Simulation summary

We ran r2SCAN+rVV10 on the sodium cadmium phosphide NaCdP (P6_3/mmc) and found that its conduction-band effective mass is 0.09 mₑ. We ran mBJ on zinc-blende Si0.5Ge0.5 (at 2 GPa) and found that its conduction-band effective mass is 0.29 mₑ. We ran DFT-PBE on HT-LiCoO2 (at 15 GPa) and found that its conduction-band effective mass is 1.63 mₑ. We ran rev-vdW-DF2 on cuprite Cu2O (under biaxial strain of -1.5% in the (001) plane, other dimensions fixed) and found that its conduction-band effective mass is 0.95 mₑ. In experiments on unstrained Cu2O (Pn-3m), the electron mass is 1 m_e. We ran DFT-r2SCAN on ZnBe2I4Br2 (Ibam) and found that its conduction-band effective mass is 1.56 mₑ. When Al1 Ba1 Ge1 H1 (P3m1) (ε_biax = +2% in the (0001) plane) is calculated with DFT-PBE, the conduction-band effective mass is 0.25 mₑ. We ran DFT-r2SCAN on rock-salt BaTe (ε_biax = +2% in the (001) plane) (remark: doubtful) and found that its conduction-band effective mass is 0.40 mₑ. We ran DFT-r2SCAN on Ba2 O4 Po1 (I4/mmm) and found that its conduction-band effective mass is 0.15 mₑ. We ran DFT-r2SCAN on C2 Ge1 Zr1 (R3m) and found that its conduction-band effective mass is 0.43 mₑ. When rock-salt CaS (Fm-3m) is calculated with DFT-PBE, the conduction-band effective mass is 0.42 mₑ. We ran DFT-r2SCAN on Br2 Se1 Zn2 (P-4m2) and found that its conduction-band effective mass is 0.25 mₑ. We ran DFT-r2SCAN on I1 Sb1 Se1 (Pnma) and found that its conduction-band effective mass is 0.32 mₑ. When wurtzite ZnS is calculated with vdW-DF, the conduction-band effective mass is 0.17 mₑ. Measurements on ZnS (P63mc) find an electron mass of 0.28 m_e (experimental value quoted from Madelung's 1992 compilation). When the indium yttrium aluminum nitride InYAl2N4 (Cm) is calculated with DFT-r2SCAN, the conduction-band effective mass is 0.24 mₑ. When GeSi3O8 (Cmmm) (+1.6% biaxial strain in the (001) plane) is calculated with r2SCAN+rVV10, the conduction-band effective mass is 0.43 mₑ. We ran r2SCAN+rVV10 on the copper iron sulfide CuFeS2 (I-42d) and found that its conduction-band effective mass is 1.60 mₑ. We ran SCAN on the lithium fluoride LiF (ε_biax = +1% in the (111) plane) and found that its conduction-band effective mass is 0.86 mₑ. We ran DFT-PBEsol on calcite-type CdCO3 and found that its conduction-band effective mass is 0.58 mₑ. When cubic Rb2Se (under biaxial strain of -2.25% in the (001) plane, other dimensions fixed) is calculated with DFT-r2SCAN, the conduction-band effective mass is 0.33 mₑ. When ScInN2 (P4/mmm) is calculated with DFT (LDA) (remark: doubtful), the conduction-band effective mass is 0.31 mₑ. We ran HSE06 with spin-orbit coupling where it matters on Ca3AsCl3 (Pm-3m) and found that its conduction-band effective mass is 0.53 mₑ. When F1 O3 Te1 Y1 (P2_1/m) is calculated with r2SCAN+rVV10, the conduction-band effective mass is 1.42 mₑ. When ZrSnS4 (P2/m) is calculated with DFT-r2SCAN, the conduction-band effective mass is 0.42 mₑ. We ran DFT-r2SCAN on ordered K0.25Na0.75I (Pm-3m) and found that its conduction-band effective mass is 0.30 mₑ. When clausthalite (PbSe) (ε_biax = +2.25% in the (001) plane) is calculated with DFT-PBEsol (remark: doubtful: the gap is so narrow that the bands may be inverted), the conduction-band effective mass is 0.11 mₑ. In experiments on unstrained PbSe (NaCl type, Fm-3m), the electron mass is 0.3 m_e (300 K, density-of-states). We ran DFT-PBE on ordered CdIn0.5Al1.5O4 (Cm) (ε_biax = +4.5% in the (001) plane) and found that its conduction-band effective mass is 0.25 mₑ. We ran DFT-r2SCAN on Ge2 Li1 N3 (Cmc2_1) and found that its conduction-band effective mass is 0.32 mₑ. When ordered Mg0.5Hg0.5S (P-4m2) (-3% [001] uniaxial strain, lateral dimensions fixed) is calculated with revPBE, the conduction-band effective mass is 0.18 mₑ. We ran revPBE+D3 on 3C-SiC (under biaxial strain of +3% in the (110) plane, other dimensions fixed) and found that its conduction-band effective mass is 0.31 mₑ. As measured, unstrained SiC (cubic, F-43m) has an electron mass of 0.345 m_e (average mass at X valley). We ran PBEsol+D3(BJ) on berndtite (SnS2) (P-3m1) (ε_biax = +1% in the (0001) plane) and found that its conduction-band effective mass is 0.36 mₑ. When the lanthanum iodide LaI5 (P2_12_12) is calculated with r2SCAN+rVV10, the conduction-band effective mass is 1.16 mₑ. When LiBeScN2 (P3m1) is calculated with DFT-r2SCAN, the conduction-band effective mass is 0.86 mₑ.